crystal & space group & system & method & remark & result & experiment \\
\hline
Ag3AuTe2 & I4132 & - & r2SCAN shifted to the HSE06 gap & - & refractive index n (λ → ∞) 3.79; ion-clamped dielectric constant 14.4; 589 nm refractive index 4.05; direct absorption edge (α = 1 μm⁻¹) 0.76 eV; theoretical absorption edge offset above Eg 0.16 eV; direct absorption edge (α = 10 μm⁻¹) 1.49 eV & - \\
CdI2-type CaI2 & P-3m1 & - & DFT (LDA) & - & directionally averaged hole effective mass (harmonic mean) 0.817 m0 & - \\
Sb_N at the Pd(001)/GaN(0001) interface & - & 1.42×10¹⁴ per cm² & DFT-HSE06 & the cell has a built-in field; a lone dopant may differ; an idealized interface; the same calculation in r2SCAN failed its lab check on Si and Ge & electron barrier height 1.43 eV; p-type SBH 1.76 eV & - \\
MgHgZn2S4 & I-42m & Zn vacancy & DFT-HSE06 & further charges may be stable & (4+/2+) CTL above the VBM 0.04 eV; (4+/2+) CTL below the CBM 2.64 eV; (2+/0) CTL above the VBM 0.78 eV; (2+/0) CTL below the CBM 1.90 eV; (0/2-) CTL above the VBM 1.17 eV; (0/2-) CTL below the CBM 1.50 eV & - \\
RuGa2Al6 & P-62m & - & MACE-MPA-0 (machine-learned potential) & - & bulk modulus K 93 GPa & - \\
K5LiGe2O7 & P2_1/c & - & DFT-r2SCAN & - & electric field gradient (EFG) Vzz at lithium nuclei 0.16 ×10²¹ V/m²; asymmetry parameter of the electric field gradient at Li 0.81; absolute value of the nuclear quadrupole coupling constant of lithium 0.155 MHz; highest nuclear quadrupole resonance frequency of lithium 0.086 MHz & - \\
ZrTiAu2Ge4 & P4mm & - & DFT-r2SCAN & - & color coordinate L* 82; CIELAB a* -1; b* value 4; CIELAB chroma C* 4 & - \\
BaAlB4O8(OH)·H2O & C2/c & - & DFT-r2SCAN & - & electron effective mass along [010] 0.55 m0; electron effective mass along a direction 3° from the reciprocal axis c* 0.57 m0; electron effective mass me* at 3° from a 0.65 m0 & - \\
CdIn2S4 & I-42m & - & r2SCAN+SOC & - & theoretical energy band gap 1.78 eV & CdIn2S4 (Fd-3m): band gap 2.35 eV (single crystal, room-temperature optical absorption) \\
SnGe4Te4Se & R3m & Tl_Ge & a hydrogen-like model (on r2SCAN's band mass) & a hydrogen-like estimate & acceptor level position above Ev 0.00 eV; distance of the deepest charge transition level from the closer band edge 0.00 eV & - \\
TaNb2Cu2Al7 & Cm & - & DFT-PBEsol & - & enthalpy of formation -0.23 eV per atom & - \\
Ba4PtP & P2/m & - & DFT (LDA) & - & electronic density of states near the Fermi level (within about 0.2 eV) 0.542 states/eV per atom & - \\
Ba10In2N3 & C2/m & - & r2SCAN+rVV10 & - & net magnetic moment μ 0.07 μ_B/atom & - \\
C16H10HgN4O2 & P-1 & at 4 GPa & r2SCAN+D3(BJ) & - & directionally averaged hole effective mass (harmonic mean) 1.266 m0 & - \\
Ba8Mn8O21 & C2 & - & DFT-r2SCAN & - & net magnetic moment μ 0.00 μ_B/atom & - \\
CaAl2Si2-type BaMg2As2 & P-3m1 & Li_Mg & r2SCAN+rVV10 with HSE06 band edges & further charges may be stable & (0/-) CTL above the VBM 0.16 eV; (0/-) CTL below the CBM 1.51 eV & - \\
LiCuO & I4/mmm & mobile electrons & r2SCAN + spin-orbit coupling & - & peak thermoelectric power factor per relaxation time at room temperature 6.3 ×10¹⁰ W/(m K² s); peak thermoelectric power factor per relaxation time at 600 K 18 ×10¹⁰ W/(m K² s); peak thermoelectric power factor per relaxation time at 900 K 34 ×10¹⁰ W/(m K² s) & - \\
InAsSe3 & C2/m & mobile electrons & r2SCAN + spin-orbit coupling & The undoped crystal's own electrons and holes change the coefficient by 10 μV/K or more up to 10¹⁹ per cm³ at 600 K and up to 10¹⁹ at 900 K, and the second set's often at heavier doping and lower temperature too. Those values hang on the gap, and on giving electrons and holes the same relaxation time. r2SCAN usually makes a gap too narrow. HSE06 gives these bands a gap of 0.87 eV & S (900 K, doping 1e+18 cm⁻³) -138 μV K⁻¹; S (900 K, doping 1e+19 cm⁻³) -212 μV K⁻¹; S (900 K, doping 1e+20 cm⁻³) -184 μV K⁻¹; S (900 K, doping 1e+21 cm⁻³) -54 μV K⁻¹ & - \\
AgCd2InS4 & I-42m & mobile electrons & HSE06 + spin-orbit coupling & - & S (300 K, doping 1e+18 cm⁻³) -268 μV K⁻¹; S (300 K, doping 1e+19 cm⁻³) -104 μV K⁻¹; S (300 K, doping 1e+20 cm⁻³) -28 μV K⁻¹ & - \\
AgRhTe4 & P2/m & - & r2SCAN+rVV10 & - & electronic DOS at the Fermi energy 0.33 per eV per atom & - \\
Zr4NSe5 & C2/m & - & DFT-r2SCAN & - & electronic DOS at the Fermi energy 0.31 per eV per atom & - \\
Ag5RhBr12 & C2/m & - & r2SCAN+rVV10 & - & shortest Rh–Br distance 2.49 angstrom; shortest Ag–Br distance 2.58 angstrom & - \\
TiTaNiAl5 & P4/mmm & - & AM05+SOC & - & net magnetic moment μ 0.11 μ_B/atom & - \\
FePt2Au & P4/mmm & - & DFT-r2SCAN & metallic, and in good metals electrons carry most of the heat & bulk modulus divided by modulus of rigidity 3.84; speed of sound (longitudinal) 3.94 km/s; vt 1.73 km/s; Debye velocity 1.95 km/s; θD 235 K; amorphous limit of the lattice thermal conductivity 0.67 W/m·K & - \\
K3CdZn2F9 & P-3m1 & - & DFT-r2SCAN & - & electron DOS mass mde 0.48 m0; effective density of states in the conduction band at room temperature 8.2e+18 cm^-3; E_CB2 − E_CB1 3.02 eV; effective hole mass 1.2 m0; mdh* 7.9 m0; effective density of states in the valence band at room temperature 5.6e+20 cm^-3 & - \\
CuAg2C3N3S3 & Cm & +1.2% biaxial strain in the (001) plane & DFT-r2SCAN & - & lowest Γ-point phonon frequency excluding acoustic modes (imaginary reported as negative) 31.82 cm^-1; direction-averaged optical dielectric constant 3.685; directionally averaged long-wavelength refractive index 1.920 & - \\
CH3Cl3Sn & Pnma & at 1 GPa & HSE06+D3 & - & cell volume per atom 18.8 Å3/atom & CH3Cl3Sn (Pnma) at ambient pressure: volume 20.38 Å³/atom (293 K, diffraction) \\
2H-CuScO2 & - & - & DFT-r2SCAN & - & shear modulus G 49 GPa; modulus of elasticity 133 GPa & - \\
SbAlPAs & Cc & - & DFT-PBEsol & - & density 4.835 g/cm³; mean nearest-neighbour distance 2.460 angstrom; unit cell dimension a 8.707 angstrom; unit-cell parameter b 7.794 angstrom; c-axis length 6.707 angstrom; angle β between the conventional lattice vectors a and c 129.8 degrees & - \\
stannite Cu2MgSnS4 & - & mobile electrons & r2SCAN + spin-orbit coupling & The undoped crystal's own electrons and holes change the coefficient by 10 μV/K or more up to 10¹⁸ per cm³ at 900 K, and the second set's often at heavier doping and lower temperature too. Those values hang on the gap, and on giving electrons and holes the same relaxation time. r2SCAN usually makes a gap too narrow. HSE06 gives these bands a gap of 1.47 eV & S (900 K, doping 1e+18 cm⁻³) -260 μV K⁻¹; S (900 K, doping 1e+19 cm⁻³) -246 μV K⁻¹; S (900 K, doping 1e+20 cm⁻³) -119 μV K⁻¹ & - \\
Fe3Co4Si & I4/mmm & - & r2SCAN, harmonic & - & r2SCAN frequency of the lowest optical mode at Γ (negative values denote imaginary frequencies) 204 cm^-1; highest zone-centre mode frequency from r²SCAN, neglecting LO–TO splitting 339 cm^-1; DFT (r2SCAN) frequency of the lowest-lying period-doubling lattice mode (imaginary taken as negative) 120 cm^-1; r2SCAN most negative phonon frequency (0 if no imaginary modes) 0 cm^-1; highest r2SCAN phonon frequency 344 cm^-1; mean vibrational frequency from the r²SCAN functional 243 cm^-1 & - \\
Nb4FeSi & P4/mcc & - & DFT-r2SCAN & - & stiffness matrix element C11 305 GPa; stiffness matrix element C12 126 GPa; stiffness matrix element C13 121 GPa; stiffness matrix element C33 338 GPa; stiffness matrix element C44 96.8 GPa; stiffness matrix element C66 106 GPa & - \\